r2SCAN+rVV10 run on SnMnCu₂Te₄ (I-42m) finished: CV,m at 50 K = 88.8 J/(mol K), CV,m at 100 K = 151.2 J/(mol K), CV,m at 200 K = 184.8 J/(mol K), CV,m at 298 K = 192.8 J/(mol K), CV,m at 600 K = 197.6 J/(mol K), CV,m at 1000 K = 199.2 J/(mol K)
r²SCAN run on MgZr2Zn (Cm) finished: E_above_hull = 96 meV atom⁻¹, cohesive energy = 3.72 eV atom⁻¹, density of states at the Fermi level = 0.80 per eV per atom, band value of the electronic specific heat coefficient = 7.56 mJ/(mol K²), density ρ = 5.59 g cm⁻³
PBEsol+DMFT run on NiCoLaAs₂ (I-4m2), (100) face, 6.1 Å thick film finished: electronic specific-heat coefficient γ = 10.840 mJ/(mol K²)
r²SCAN run on La3Al2Sn4 (C2/m) finished: E_above_hull = 66 meV atom⁻¹, cohesive energy = 4.19 eV atom⁻¹, density of states at the Fermi level = 0.49 per eV per atom, band value of the electronic specific heat coefficient = 10.53 mJ/(mol K²), density ρ = 6.31 g cm⁻³, ΔEf with SOC = -0.637 eV atom⁻¹
r2SCAN+rVV10 run on orthorhombic WTe₂ finished: CV,m at 50 K = 27.3 J/(mol K), CV,m at 100 K = 53.7 J/(mol K), CV,m at 200 K = 68.4 J/(mol K), CV,m at 298 K = 71.7 J/(mol K), CV,m at 600 K = 74.1 J/(mol K), CV,m at 1000 K = 74.7 J/(mol K)
r²SCAN run on Fe₄Zr₃Hf (P4/mmm) finished: E_above_hull = 118 meV atom⁻¹, cohesive energy = 5.31 eV atom⁻¹, density of states at the Fermi level = 0.41 per eV per atom, band value of the electronic specific heat coefficient = 7.68 mJ/(mol K²), density ρ = 8.79 g cm⁻³, ΔEf with SOC = -0.057 eV atom⁻¹
r²SCAN run on RhBaP (Cmce) finished: E_above_hull = 0.0 meV atom⁻¹, cohesive energy = 4.75 eV atom⁻¹, density of states at the Fermi level = 0.79 per eV per atom, band value of the electronic specific heat coefficient = 5.61 mJ/(mol K²), density ρ = 6.10 g cm⁻³
r2SCAN, quasi-harmonic to first order, at constant pressure, with the electrons' part, if any run on CuHf (P4/nmm) finished: r2SCAN-calculated heat capacity Cp at 300 K = 49.6 J/(mol K)
r²SCAN run on Al₇Ni₄Ca₃ (C2/m) finished: E_above_hull = 113 meV atom⁻¹, cohesive energy = 3.98 eV atom⁻¹, density of states at the Fermi level = 0.41 per eV per atom, band value of the electronic specific heat coefficient = 13.7 mJ/(mol K²), density ρ = 3.77 g cm⁻³
PBEsol+DMFT run on MoHf₂SiC₄ (P3m1), ordered P3m1 structure with 20% unlike-atom pairs finished: electronic specific-heat coefficient γ = 8.504 mJ/(mol K²)
r²SCAN run on Ni₈LaSi₃ (C2/c) finished: E_above_hull = 22 meV atom⁻¹, cohesive energy = 5.12 eV atom⁻¹, density of states at the Fermi level = 0.65 per eV per atom, band value of the electronic specific heat coefficient = 18.4 mJ/(mol K²), density ρ = 7.72 g cm⁻³
r²SCAN run on Na2AuZn3 (R-3m) finished: E_above_hull = 33 meV atom⁻¹, cohesive energy = 1.86 eV atom⁻¹, density of states at the Fermi level = 0.45 per eV per atom, band value of the electronic specific heat coefficient = 6.36 mJ/(mol K²), density ρ = 6.65 g cm⁻³, ΔEf with SOC = -0.194 eV atom⁻¹
PBEsol+DMFT run on CoNi₄Pt₅ (P4/mmm) finished: electronic specific-heat coefficient γ = 83.23 mJ/(mol K²)
r²SCAN run on Ga₂CuZr₂ (P4/mbm) finished: E_above_hull = 70 meV atom⁻¹, cohesive energy = 4.72 eV atom⁻¹, density of states at the Fermi level = 0.39 per eV per atom, band value of the electronic specific heat coefficient = 4.65 mJ/(mol K²), density ρ = 7.28 g cm⁻³
PBEsol+DMFT run on PtNi₃S₄ (Fmmm) finished: electronic specific-heat coefficient γ = 15.288 mJ/(mol K²)
r²SCAN run on Pd₂CaAs₂ (P4/nmm) finished: E_above_hull = 35 meV atom⁻¹, cohesive energy = 3.98 eV atom⁻¹, density of states at the Fermi level = 0.40 per eV per atom, band value of the electronic specific heat coefficient = 4.65 mJ/(mol K²), density ρ = 7.00 g cm⁻³ [experiment: Pd2CaAs2 (I4/mmm): Sommerfeld coefficient 6.5 mJ/(mol K²) (from 0.45 to 4.5 K, from the normal-state heat capacity, on a single crystal)]
r2SCAN+rVV10 run on NH₄In(C₂O₄)₂·2H₂O (P6₂22) finished: S_vib at 50 K = 36 J/(mol K), S_vib at 100 K = 106 J/(mol K), S_vib at 200 K = 238 J/(mol K), S_vib at 298 K = 346 J/(mol K), S_vib at 600 K = 598 J/(mol K), S_vib at 1000 K = 830 J/(mol K)
r2SCAN+U run on NiV2O6 (C2/c) finished: S_vib at 50 K = 12.6 J/(mol K), S_vib at 100 K = 45.0 J/(mol K), S_vib at 200 K = 116.1 J/(mol K), S_vib at 298 K = 175.5 J/(mol K), S_vib at 600 K = 304.2 J/(mol K), S_vib at 1000 K = 411.3 J/(mol K)
r²SCAN run on Zn₅AgCo₂Sc₂ (P4/mbm) finished: E_above_hull = 94 meV atom⁻¹, cohesive energy = 2.95 eV atom⁻¹, density of states at the Fermi level = 0.49 per eV per atom, band value of the electronic specific heat coefficient = 11.5 mJ/(mol K²), density ρ = 7.02 g cm⁻³
r2SCAN, quasi-harmonic to first order, at constant pressure, with the electrons' part, if any run on Y₂B₅ (P2₁/c) finished: r2SCAN-calculated heat capacity Cp at 300 K = 112.7 J/(mol K)
r²SCAN run on CaGeIrO₆ (P-31c) finished: CV,m at 50 K = 21.6 J/(mol K), CV,m at 100 K = 61.2 J/(mol K), CV,m at 200 K = 126.0 J/(mol K), CV,m at 298 K = 164.7 J/(mol K), CV,m at 600 K = 206.1 J/(mol K), CV,m at 1000 K = 216.9 J/(mol K)
r2SCAN+rVV10 run on Na3MnNp2Te6 (C2/m) finished: E_above_hull = 28 meV atom⁻¹, cohesive energy = 3.75 eV atom⁻¹, density of states at the Fermi level = 0.23 per eV per atom, band value of the electronic specific heat coefficient = 6.5 mJ/(mol K²), density ρ = 6.13 g cm⁻³, ΔEf with SOC = -1.086 eV atom⁻¹
r²SCAN run on FeLiAs (P4/nmm) finished: CV,m at 50 K = 13.5 J/(mol K), CV,m at 100 K = 38.4 J/(mol K), CV,m at 200 K = 61.2 J/(mol K), CV,m at 298 K = 68.1 J/(mol K), CV,m at 600 K = 73.2 J/(mol K), CV,m at 1000 K = 74.1 J/(mol K)
PBEsol+DMFT run on V₂S (P4/nmm) finished: electronic specific-heat coefficient γ = 7.041 mJ/(mol K²)
r²SCAN run on Fe₃Ti₂Sb₂ (R3m) finished: S_vib at 50 K = 10.5 J/(mol K), S_vib at 100 K = 50.4 J/(mol K), S_vib at 200 K = 134.4 J/(mol K), S_vib at 298 K = 196.0 J/(mol K), S_vib at 600 K = 312.2 J/(mol K), S_vib at 1000 K = 400.4 J/(mol K)
PBEsol+DMFT run on CoNi2 (Cmcm) finished: electronic specific-heat coefficient γ = 60.60 mJ/(mol K²)
r²SCAN run on FeCaBaN₂ (C2/m) finished: S_vib at 50 K = 12.5 J/(mol K), S_vib at 100 K = 40.0 J/(mol K), S_vib at 200 K = 91.0 J/(mol K), S_vib at 298 K = 130.5 J/(mol K), S_vib at 600 K = 209.5 J/(mol K), S_vib at 1000 K = 271.5 J/(mol K)
PBEsol+DMFT run on SnNbTeS₂Se (Cm) finished: electronic specific-heat coefficient γ = 7.878 mJ/(mol K²)
PET-MAD, harmonic, on a structure that the potential relaxed and DFT didn't run on Cu₄Ti₃Ca₃ (Pmmn) finished: MLIP ratio of the top to the bottom of the first phonon gap (1 if gapless) = 1, ZPE (MLIP) = 27.9 meV atom⁻¹, S_vib (298 K, MLIP) = 361 J/(mol K)
r²SCAN run on Al₂Au₁₀La (Fmmm) finished: E_above_hull = 15 meV atom⁻¹, cohesive energy = 3.89 eV atom⁻¹, density of states at the Fermi level = 0.35 per eV per atom, band value of the electronic specific heat coefficient = 10.8 mJ/(mol K²), density ρ = 14.59 g cm⁻³, ΔEf with SOC = -0.406 eV atom⁻¹
a learned potential, harmonic, at constant volume, without any electrons' part, on a structure that the potential relaxed and DFT didn't run on SnTiCu₂Na₄O₈ (P-1) finished: lattice specific heat Cv at 298 K (harmonic phonons, ML potential) = 320 J/(mol K)
r²SCAN run on AuGe₂ (Pnnm) finished: E_above_hull = 83 meV atom⁻¹, cohesive energy = 3.64 eV atom⁻¹, density of states at the Fermi level = 0.26 per eV per atom, band value of the electronic specific heat coefficient = 1.83 mJ/(mol K²), density ρ = 9.53 g cm⁻³, ΔEf with SOC = 0.054 eV atom⁻¹